Computed values

With DFT (r2SCAN), we obtain for Nb3NiSi3 (Immm, no. 71) an energy of formation of -0.70 eV per atom.
Calculations on YIrC (P42/mmc, no. 131) with DFT (r2SCAN) yield an energy of formation of -0.62 eV per atom.
Calculations on SrGaSiH (P3m1, no. 156) (on the lattice of BaGaSiH) with HSE06@PBE yield a theoretical band gap of 1.01 eV.
With DFT (r2SCAN), we obtain for AgZnAuI4 (I-4, no. 82) an energy of formation of -0.37 eV per atom.
Calculations on Li2MnSeS (I212121) with DFT (r2SCAN) yield a density of 3.02 g/cm³, an energy above competing phases of 42 meV/atom and a cohesive energy of 3.64 eV/atom.
With DFT (r2SCAN), we obtain for NaLi2Sb (Pmm2, no. 25) a theoretical least direct gap of 1.24 eV.
With r2SCAN+U, we obtain for MnTiO4 (P-421m, no. 113) a largest atomic moment of 2.58 μB and a magnetisation of 0.00 T.
Calculations on hexagonal trilithium phosphide (+1.5% biaxial strain in the (11-20) plane) with WC yield a mean electron mass of 0.29 electron masses.
With optB86b-vdW, we obtain for Al2CCl2 (R-3m, no. 166) a barrier to sliding of 0.79 meV/Å².
Calculations on nitratine (nitrate of soda) with DFT-PBEsol yield a volume of 12.4 Å³ per atom. As measured, it has a volume of 12.69 Å³/atom (diffraction).
Calculations on RbK7ZnSn (P3m1, no. 156) with DFT-PBEsol yield a logarithmic mean energy of the phonons that couple of 6.0 meV and a product of λ and the phonons' mean square energy of 10 meV².
Calculations on Rb3AlCl6 (Fm-3m, no. 225) with r2SCAN+rVV10 yield a net moment of 0.00 μB per atom.
With r2SCAN+U, we obtain for SrFe2(SeO3)4 (P2/m) an energy of formation of -1.45 eV per atom.
Calculations on L12 Pd3Au with r2SCAN+rVV10 yield a net moment of 0.18 μB per atom.
Calculations on barium hydride nitride (P63/mmc, no. 194) with r2SCAN+rVV10 yield a net moment of 0.00 μB per atom.
With DFT-PBEsol, we obtain for ordered Ge0.25Si0.75 (P3m1, no. 156) (-3% biaxial strain in the (0001) plane) a volume of 19.6 Å³ per atom.
With PET-OMat-S (machine-learned potential), we obtain for gamma-molybdenum monocarbide (P-6m2, no. 187) (+1.5% uniaxial strain along [11-20], other dimensions held) an energy relative to the unstrained cell of 4.139 meV/atom and a uniaxial stress, positive in tension of 8.571 GPa.
Calculations on ordered Hg0.5Cd0.5Se (Pna21, no. 33) with r2SCAN+rVV10 yield a volume of 28.7 Å³ per atom.
With DFT-PBE, we obtain for Sn3STe2 (P-3m1, no. 164) (+1% uniaxial strain along [0001]) a lowest optical phonon at the zone centre (negative if imaginary) of -61.78 cm⁻¹.
With DFT (r2SCAN), we obtain for TaNF (I4/m, no. 87) a volume of 13.5 Å³ per atom.
Calculations on FeAg7O2 (R-3m) with DFT (r2SCAN) yield an energy of formation of -0.43 eV per atom.
With DFT-PBEsol, we obtain for zinc-blende ZnS a bulk modulus of 80 GPa. As measured, ZnS (F-43m) has a bulk modulus of 76.9 GPa (sphalerite).
Calculations on ordered Zr0.25Hf0.75N (Pm-3m, no. 221) with PW91 yield a theoretical band gap of 0.00 eV.
Calculations on Na2TiS3 (C2/m, no. 12) with r2SCAN+rVV10 yield a density of 2.74 g/cm³, an energy above competing phases of -45 meV/atom and a cohesive energy of 4.25 eV/atom.